DFT results

| compound | space group | system | expt. | functional | remark | result |
|---|---|---|---|---|---|---|
| ZrAsO4F | C2/m | - | - | r²SCAN | - | Fröhlich α (holes) 8.91; average longitudinal optical (LO) phonon energy 69 meV |
| Pt2S3 | R-3m | holes | - | HSE06 + spin-orbit coupling | - | max. power factor/τ (T = 300 K) 0.52 ×10¹⁰ W/(m K² s); max. power factor/τ (T = 600 K) 2.0 ×10¹⁰ W/(m K² s); max. power factor/τ (T = 900 K) 4.3 ×10¹⁰ W/(m K² s) |
| Sr2AgIrO6 | P-1 | - | - | r²SCAN | - | m_h* (3° from c) 1.5 m0; hole effective mass m_h* at 5° to the [1−10] axis 4.5 m0; hole effective mass m_h* at 3° to the [110] axis 26 m0 |
| Ni2In3 | P-3m1 | - | volume = 17.65 Å³/atom (diffraction) | HSE | - | V/N 18 Å³/atom |
| InScPbCl6 | P312 | - | - | r2SCAN+rVV10 shifted to the HSE06 gap | - | long-wavelength limit of the optical refractive index n_∞ 1.93; high-frequency dielectric constant 3.74; n(589 nm) 2.00; birefringence Δn at long wavelengths 0.055; birefringence at 589 nm 0.062; Abbe number 18 |
| amorphous (In2O3)0.835(ZnO)0.165 | - | - | - | r2SCAN+rVV10 | a learned potential made the glass | harmonic phonon specific heat at 100 K 0.167 J/g·K; harmonic phonon specific heat at 150 K 0.242 J/g·K; harmonic phonon specific heat at 200 K 0.298 J/g·K; harmonic phonon specific heat at 250 K 0.338 J/g·K; harmonic phonon specific heat at room temperature 0.367 J/g·K; harmonic phonon specific heat at 400 K 0.401 J/g·K |
| SnAg2Te2S | Cmc21 | - | - | r2SCAN+rVV10 | may be too low, without LO-TO splitting | frequency of the highest phonon mode 296 cm-1 |
| LaVF5 | C2/c | - | - | r2SCAN+U and HSE06 | - | static relative permittivity 6 |
| Ga3PSe3 | Pmn21 | - | - | r²SCAN | - | B/G 1.58; longitudinal sound velocity 4.18 km/s; transverse sound velocity 2.45 km/s; average elastic wave velocity v_m 2.72 km/s; Debye temperature θ_D 282 K; minimal lattice thermal conductivity (k_min) 0.61 W/(m K) |
| AuRbPo | P63/mmc | - | - | r2SCANh | - | magnetization M 0.0 μB per atom |
| amorphous Ge28Te33Se39 | - | - | - | r2SCAN with HSE06's shift | a learned potential made the glass | n at 1550 nm 3.176 |
| Ga2Ir | Cmcm | holes | - | r2SCAN + spin-orbit coupling | The undoped crystal's own electrons and holes change the coefficient by 10 μV/K or more up to 10²¹ per cm³ at 300 K, up to 10²¹ at 600 K and up to 10²¹ at 900 K, and the second set's often at heavier doping and lower temperature too. Those values hang on the overlap, and on giving electrons and holes the same relaxation time. HSE06 gives these bands no gap | Seebeck coefficient S at room temperature and doping concentration 1e+18 cm⁻³ 1 uV/K; Seebeck coefficient S at room temperature and doping concentration 1e+19 cm⁻³ 1 uV/K; Seebeck coefficient S at room temperature and doping concentration 1e+20 cm⁻³ 1 uV/K; Seebeck coefficient S at room temperature and doping concentration 1e+21 cm⁻³ 0 uV/K |